Calculated properties

With r²SCAN, we obtain for ScRu6P4 (P-6m2, No. 187) a lattice vibrational entropy at 50 K of 16 J/(mol K), a lattice vibrational entropy at 100 K of 70 J/(mol K), a lattice vibrational entropy at 200 K of 188 J/(mol K), a lattice vibrational entropy at 298 K of 279 J/(mol K), a lattice vibrational entropy at 600 K of 459 J/(mol K) and a lattice vibrational entropy at 1000 K of 596 J/(mol K). With r2SCAN+rVV10, we obtain for cubic BaCl2 (Fm-3m) a lattice vibrational entropy at 50 K of 16.8 J/(mol K), a lattice vibrational entropy at 100 K of 47.7 J/(mol K), a lattice vibrational entropy at 200 K of 92.1 J/(mol K), a lattice vibrational entropy at 298 K of 120.3 J/(mol K), a lattice vibrational entropy at 600 K of 171.9 J/(mol K) and a lattice vibrational entropy at 1000 K of 209.7 J/(mol K). When BaCl2 (Pnma) is measured, the standard entropy is 123.7 J/(mol K) (298.15 K, evaluated compilation). With r²SCAN, we obtain for K2NiP2 (Cmcm, No. 63) a lattice vibrational entropy at 50 K of 21.5 J/(mol K), a lattice vibrational entropy at 100 K of 63.0 J/(mol K), a lattice vibrational entropy at 200 K of 128.0 J/(mol K), a lattice vibrational entropy at 298 K of 172.0 J/(mol K), a lattice vibrational entropy at 600 K of 255.5 J/(mol K) and a lattice vibrational entropy at 1000 K of 318.5 J/(mol K). Calculations on Bi2FeO(SeO3)2Cl3 (P21/m, No. 11) with r2SCAN+U+rVV10 yield a lattice vibrational entropy at 50 K of 48 J/(mol K), a lattice vibrational entropy at 100 K of 132 J/(mol K), a lattice vibrational entropy at 200 K of 284 J/(mol K), a lattice vibrational entropy at 298 K of 398 J/(mol K), a lattice vibrational entropy at 600 K of 632 J/(mol K) and a lattice vibrational entropy at 1000 K of 816 J/(mol K). Calculations on BaAu2(SO4)4 (C2/m) with r²SCAN yield a lattice vibrational entropy at 50 K of 62 J/(mol K), a lattice vibrational entropy at 100 K of 156 J/(mol K), a lattice vibrational entropy at 200 K of 320 J/(mol K), a lattice vibrational entropy at 298 K of 453 J/(mol K), a lattice vibrational entropy at 600 K of 757 J/(mol K) and a lattice vibrational entropy at 1000 K of 1021 J/(mol K). Calculations on Pb3ZrTi2O9 (Pmm2, No. 25) with r²SCAN yield a lattice vibrational entropy at 50 K of 52 J/(mol K), a lattice vibrational entropy at 100 K of 132 J/(mol K), a lattice vibrational entropy at 200 K of 278 J/(mol K), a lattice vibrational entropy at 298 K of 390 J/(mol K), a lattice vibrational entropy at 600 K of 622 J/(mol K) and a lattice vibrational entropy at 1000 K of 807 J/(mol K). Calculations on Rh(SO4)F (P-1) with r²SCAN yield a lattice vibrational entropy at 50 K of 6.3 J/(mol K), a lattice vibrational entropy at 100 K of 25.9 J/(mol K), a lattice vibrational entropy at 200 K of 70.7 J/(mol K), a lattice vibrational entropy at 298 K of 110.6 J/(mol K), a lattice vibrational entropy at 600 K of 204.4 J/(mol K) and a lattice vibrational entropy at 1000 K of 285.6 J/(mol K). With r²SCAN, we obtain for BaNbF7 (P21/m, No. 11) a lattice vibrational entropy at 50 K of 28.8 J/(mol K), a lattice vibrational entropy at 100 K of 80.1 J/(mol K), a lattice vibrational entropy at 200 K of 168.3 J/(mol K), a lattice vibrational entropy at 298 K of 237.6 J/(mol K), a lattice vibrational entropy at 600 K of 378.9 J/(mol K) and a lattice vibrational entropy at 1000 K of 489.6 J/(mol K). With r2SCAN+U, we obtain for Sr2YFeO5 (Cmc21, No. 36) a lattice vibrational entropy at 50 K of 13.5 J/(mol K), a lattice vibrational entropy at 100 K of 54.0 J/(mol K), a lattice vibrational entropy at 200 K of 138.6 J/(mol K), a lattice vibrational entropy at 298 K of 207.9 J/(mol K), a lattice vibrational entropy at 600 K of 349.2 J/(mol K) and a lattice vibrational entropy at 1000 K of 459.9 J/(mol K). With r2SCAN+rVV10, we obtain for ordered Cd0.2Zn0.8Te (P3m1, No. 156) a lattice vibrational entropy at 50 K of 15.6 J/(mol K), a lattice vibrational entropy at 100 K of 36.6 J/(mol K), a lattice vibrational entropy at 200 K of 66.2 J/(mol K), a lattice vibrational entropy at 298 K of 85.2 J/(mol K), a lattice vibrational entropy at 600 K of 119.4 J/(mol K) and a lattice vibrational entropy at 1000 K of 144.8 J/(mol K). Calculations on melilite-type Ba2CoGe2O7 with r2SCAN+U yield a lattice vibrational entropy at 50 K of 30 J/(mol K), a lattice vibrational entropy at 100 K of 91 J/(mol K), a lattice vibrational entropy at 200 K of 202 J/(mol K), a lattice vibrational entropy at 298 K of 288 J/(mol K), a lattice vibrational entropy at 600 K of 469 J/(mol K) and a lattice vibrational entropy at 1000 K of 614 J/(mol K). With r2SCAN+rVV10, we obtain for zinc-blende magnesium selenide (MgSe) a lattice vibrational entropy at 50 K of 8.0 J/(mol K), a lattice vibrational entropy at 100 K of 22.2 J/(mol K), a lattice vibrational entropy at 200 K of 46.8 J/(mol K), a lattice vibrational entropy at 298 K of 64.2 J/(mol K), a lattice vibrational entropy at 600 K of 97.4 J/(mol K) and a lattice vibrational entropy at 1000 K of 122.6 J/(mol K). In experiments on MgSe (phase not stated), the standard entropy is 62.8 J/(mol K) (298 K).